DFT results

compound; space group; system; theory; remark; result; lab value
YBiSe; P4/nmm; -; GGA-PBE; -; "mass per unit volume 7.62 g/cm³; energy above the lowest-energy combination of other phases 73 meV atom⁻¹; cohesive energy per atom 4.31 eV atom⁻¹; D(EF) 0.11 per eV per atom"; -
fluorite-type LuH2; Fm-3m, no. 225; -; GGA-PBEsol; -; "density of states within about 0.2 eV of the Fermi energy 0.191 states/eV per atom; ⟨vF⟩ 7.205 10⁵ m/s; Drude plasma energy ħω_p averaged over directions 5.133 eV; (ρλ)_avg over directions 13.74 10⁻¹⁶ Ω m²"; -
ZrNi4As2; P42/mnm, no. 136; -; GGA-PBE; -; magnetic moment 0.00 μB per atom; -
Na2NiCoO4; P2/m, no. 10; -; r2SCAN+U; -; "mass per unit volume 4.93 g/cm³; energy above the lowest-energy combination of other phases 11 meV atom⁻¹; D(EF) 0.04 per eV per atom"; -
CsRb2I6Br; C2/m; -; r2SCAN+rVV10; -; V/N 44.3 Å³ per atom; -
tetragonal BaO2; I4/mmm, no. 139; under 2.5 GPa; HSE06@PBE; -; calculated band gap 3.88 eV; -
Ra2AlNbO6; Fm-3m, no. 225; -; HSE06 hybrid DFT; -; calculated band gap 4.45 eV; -
Tl4Fe3Cl12; C2/m; -; r2SCAN+U+rVV10; -; V/N 24.4 Å³ per atom; -
Pd2CuZn; P4/mmm, no. 123; -; r2SCAN meta-GGA; -; magnetic moment 0.00 μB per atom; -
CsAgCl2; P4/nmm; -; HSE06 hybrid DFT; -; "calculated smallest direct band-gap energy Eg,dir 3.99 eV; mass per unit volume 3.96 g/cm³"; -
VO; R3m, no. 160; -; r2SCAN+U; -; "mass per unit volume 5.42 g/cm³; energy above the lowest-energy combination of other phases 99 meV atom⁻¹"; VO (rock-salt, Fm-3m): density 5.758 g/cm³ (287 K)
Na2TlAs5S9; P1; -; DD-r2SCANH with spin-orbit coupling; -; calculated band gap 2.56 eV; -
half-Heusler LiCdN; F-43m; -; GGA-PBEsol; -; V/N 12.5 Å³ per atom; -
ordered Sn0.75Si0.75Ge0.5C; Cm, no. 8; +1% isotropic strain within the (001) plane; GGA-PBEsol; -; "lattice parameter a 13.68 Å; unit-cell parameter b 3.514 Å; unit-cell parameter c 8.481 Å; mass per unit volume 5.391 g/cm³; mean nearest-neighbour (NN) spacing 2.056 Å; minimum first-shell distance around Ge 2.295 Å"; -
Ba2HfTe2Se2; I4/mmm, no. 139; -; r2SCAN+rVV10; -; static dielectric constant κ 30.9; -
niccolite (NiAs); -; -; GGA-PBE; -; "mass per unit volume 7.64 g/cm³; cohesive energy per atom 4.14 eV atom⁻¹; D(EF) 0.58 per eV per atom"; density 7.776 g/cm³ (niccolite, 298 K, X-ray diffraction)
CoSn2; I4/mcm; -; r2SCAN meta-GGA; -; "mass per unit volume 9.04 g/cm³; energy above the lowest-energy combination of other phases 112 meV atom⁻¹; cohesive energy per atom 3.64 eV atom⁻¹; D(EF) 0.29 per eV per atom"; -
Na2FeCuAs2; P-4m2, no. 115; -; r2SCAN meta-GGA; -; E_form -0.42 eV atom⁻¹; -
NbTa2CN2; P-6m2, no. 187; -; r2SCAN meta-GGA; -; E_form -1.02 eV atom⁻¹; -
V2O5; C2/m; -; r2SCAN+rVV10; -; "mass per unit volume 3.40 g/cm³; cohesive energy per atom 5.89 eV atom⁻¹"; V2O5 (Pmmn): density 3.357 g/cm³, cohesive energy 5.6292 eV per atom (0 K)
FeCoAs4; P2/m, no. 10; -; r2SCAN meta-GGA; -; "mass per unit volume 7.49 g/cm³; energy above the lowest-energy combination of other phases 18 meV atom⁻¹; cohesive energy per atom 3.69 eV atom⁻¹; D(EF) 0.119 per eV per atom"; -
CoNbF6; P-1; -; r2SCAN+U; -; "mass per unit volume 4.00 g/cm³; energy above the lowest-energy combination of other phases 39 meV atom⁻¹"; -
ZnBe2N2; Cm, no. 8; -; r2SCANh; -; E_form -0.79 eV atom⁻¹; -
Sr2Ir2Al(110); C2/c, no. 15; -; GGA-PBE; -; surface energy σ 0.88 J/m2; -
c-BAs; -; uniaxial strain ∥ [111]: +1.2%; GFN1-xTB (tight binding); -; frequency of the lowest Γ-point optical mode (negative values denote imaginary frequencies) 686.0 cm^-1; -
hexagonal La2O3; -; -; GGA-PBEsol; without LO-TO splitting; highest phonon wavenumber at q = 0 (without LO–TO splitting) 439 cm^-1; highest zone-centre phonon 408 cm⁻¹ (single crystal, Raman spectroscopy)
LaEuAl2O6; R32, no. 155; -; GGA-PBE; -; magnetic moment 0.60 μB per atom; -
La2GeCl2; P-3m1, no. 164; -; r2SCAN+rVV10; -; magnetic moment 0.00 μB per atom; -
wurtzite InN; P63mc, no. 186; -; PBE+D4; -; V/N 15.7 Å³ per atom; volume 15.39 Å³/atom (diffraction)
rock-salt NbC; Fm-3m; wavelength: 633, thickness: 10; PBEsol, from the optical spectrum; -; intraband plasma frequency 7.58 eV; -
K2Li3InO4; P-1, no. 2; temperature: 300, mass of: In, mass: 204.4; Boltzmann equation in r2SCAN, with In's mass set to 204.4; -; "directionally averaged κL at 300 K from the r2SCAN phonon BTE with one element's mass altered 1.62 W/(m·K); largest principal value of the r2SCAN BTE lattice thermal conductivity tensor at 300 K with the mass of one element artificially altered 1.99 W/(m·K); smallest principal component of the lattice thermal conductivity tensor at 300 K from the Boltzmann transport equation with r²SCAN and a modified mass for one element 1.17 W/(m·K); κ_lat anisotropy ratio (max/min) at 300 K from the r2SCAN phonon BTE with mass substitution on a single element 1.70; r2SCAN BTE isotope-pure κph at T = 300 K, averaged over directions, with one element assigned a different mass 1.63 W/(m·K); mean relative phonon linewidth at 300 K (BTE, r2SCAN, one element's mass changed) 5.1 %"; -
CaLuTa2N4; Pnnm; -; r2SCAN meta-GGA; -; "mass per unit volume 11.23 g/cm³; energy above the lowest-energy combination of other phases 24 meV atom⁻¹; cohesive energy per atom 6.75 eV atom⁻¹; D(EF) 0.28 per eV per atom"; -